Calculated properties

Formula  Symmetry  Case  Method  Result  experimental value
Li2ZnGe  F-43m, cubic  -  r²SCAN  volume per atom 14.2 Å^3/atom  volume 14.28 Å³/atom (diffraction)
La2InSn2  Pbam, orthorhombic  -  r²SCAN  D_calc 6.77 g/cm3; decomposition energy (negative if stable) 59 meV per atom; atomisation energy per atom 4.12 eV/atom; density of states at the Fermi level 0.45 per eV per atom  -
ordered Rb0.75Na0.25F  R-3m, rhombohedral  -  r²SCAN  static dielectric constant κ 6.8  -
Mg3Cd3Mn2Te8  P2_1/m, monoclinic  -  r2SCAN+rVV10  volume per atom 33.6 Å^3/atom  -
PbFCl-type BiOBr  -  -  rev-vdW-DF2  minimum optical phonon frequency ω_min at the Γ point (imaginary modes negative) 64.26 cm⁻¹  -
SrCuMn2O6  C2/m  -  GGA-PBE  D_calc 4.49 g/cm3; decomposition energy (negative if stable) 9 meV per atom; atomisation energy per atom 4.93 eV/atom  -
A15 V3As  Pm-3n, cubic  +1% isotropic strain within the (110) plane  B3LYP  theoretical band-gap energy 0.00 eV  unstrained V3As (A15, Pm-3n): band gap 0 eV (a metal, no gap)
K2MgC2O6  R-3m, rhombohedral  -  MACE-MPA-0 (machine-learned potential)  volume per atom 12.9 Å^3/atom  -
ScNi  Pm-3m  at 12 GPa  LDA (VWN)  density of states within about 0.2 eV of the Fermi energy 0.600 states/eV per atom; average Fermi velocity 6.391 10⁵ m/s  -
Ti3RhPt2Ge3  Imm2, orthorhombic  -  r²SCAN  decomposition energy (negative if stable) 47 meV per atom; density of states at the Fermi level 0.84 per eV per atom  -
HgMgBi  P4/nmm, tetragonal  -  SevenNet-0 (machine-learned potential)  Hill-averaged shear modulus G_H 5.37 GPa; Young's modulus E in the Hill approximation 15.37 GPa; elastic stiffness c11 47.83 GPa; elastic stiffness c12 24.63 GPa; elastic stiffness c13 37.78 GPa; elastic stiffness c33 56.57 GPa  -
ordered In0.5Sc0.5N  P3m1, trigonal  -2% uniaxial deformation along [1-100]  PBE0  theoretical band-gap energy 3.14 eV  -
BaPbZr2O6  Pmm2, orthorhombic  -1.5% isotropic strain within the (100) plane  GGA-PBEsol  d_max from O to its first coordination shell 2.142 Å; strain component in the direction normal to (100) 0.941 %  -
AlF3  Pm-3m, cubic  -  r2SCAN+rVV10  theoretical band-gap energy 8.58 eV  AlF3 (R-3c): band gap 11.0 eV (approximate value)
TlCuS  Pnma, orthorhombic  -  r2SCAN+rVV10  D_calc 7.36 g/cm3; decomposition energy (negative if stable) 43 meV per atom; atomisation energy per atom 3.50 eV/atom  -
TiAlN2  P4/nmm, tetragonal  -  GGA-PBEsol  D_calc 4.820 g/cm3; average distance from each atom to its closest neighbor 2.029 Å; a 2.910 Å; c-axis length 8.371 Å; ⟨d_NN⟩ (Ti site, 6-fold coordination) 2.096 Å  -
Lu2HgF8  Ama2, orthorhombic  -  HSE  theoretical direct band gap 6.04 eV; theoretical band gap including spin-orbit coupling 5.10 eV; D_calc 6.45 g/cm3; decomposition energy (negative if stable) 14 meV per atom  -
CsLaCuSe3  Cmcm, orthorhombic  without spin polarization  r2SCAN+rVV10  D_calc 5.12 g/cm3; atomisation energy per atom 4.26 eV/atom; density of states at the Fermi level 1.069 per eV per atom  -
Li4ZnIrO6  C2, monoclinic  -  r²SCAN  max. atomic moment 1.14 Bohr magnetons; μ_0M_s 0.00 T; energy of the lowest non-ferromagnetic order relative to the ferromagnetic state -42 meV per magnetic atom  -
thenardite (Na2SO4)  -  (001) slab, 6.2 Å slab  GGA-PBE  average distance from each atom to its closest neighbor 1.742 Å; film thickness t from the outermost nuclear positions 4.887 Å; shortest interatomic contact 1.495 Å  -
Ti2CGe MAX phase  P63/mmc  at 12 GPa  GGA-PBE  theoretical band-gap energy 0.00 eV  Ti2CGe (P63/mmc) at ambient pressure: band gap 0 eV (a metal, no gap)
cubic BAs  -  -1.5% isotropic strain within the (001) plane  HSE  theoretical smallest valence-to-conduction band gap at the same k-point 4.079 eV  unstrained BAs (zinc blende, F-43m): smallest direct gap 4.12 eV (300 K, spectroscopic ellipsometry)
Cs4Mn2PdF12  I4_1/amd, tetragonal  -  r2SCAN+U  volume per atom 18.5 Å^3/atom  volume 18.65 Å³/atom (diffraction)
LiAgF3  P-1  -  r²SCAN  net magnetization 0.00 μ_B/atom  -
VCrP2  P-6m2, hexagonal  -  r²SCAN  max. atomic moment 0.96 Bohr magnetons; μ_0M_s 0.00 T; modulus of the electron spin polarization P(E_F) 0.0 %; energy of the lowest non-ferromagnetic order relative to the ferromagnetic state -8.3 meV per magnetic atom  -
ordered ZnSe0.25S0.75  P-43m, cubic  -  GGA-PBEsol  ΔE_f -0.77 eV/atom  -
rock-salt ScN  Fm-3m  +2.25% biaxial strain in the (001) plane, other dimensions held  SevenNet-l3i5 (machine-learned potential)  minimum optical phonon frequency ω_min at the Γ point (imaginary modes negative) 269.9 cm⁻¹  -
KSi2P3  C2/c  -  an independent-particle absorption spectrum (r2SCAN+rVV10, shifted to HSE06's gap)  refractive-index anisotropy at 589 nm 0.029; n at 589 nm 3.06; theoretical blueshift of the optical absorption onset from the electronic band gap 0.78 eV  -
GeB2O5  P-42_1m, tetragonal  -  GGA-PBE  volume per atom 17.6 Å^3/atom  -
CsMnF4  Pbam, orthorhombic  -  r²SCAN  volume per atom 16.7 Å^3/atom  CsMnF4 (P4/nmm): volume 16.66 Å³/atom (diffraction)
CuZnSb  F-43m, cubic  -  isotropic Eliashberg theory in PBEsol  T_c (isotropic Migdal–Eliashberg) 0.3 K  -
CdGaCrF5  Pmmm, orthorhombic  -  r2SCAN+U  D_calc 3.71 g/cm3  -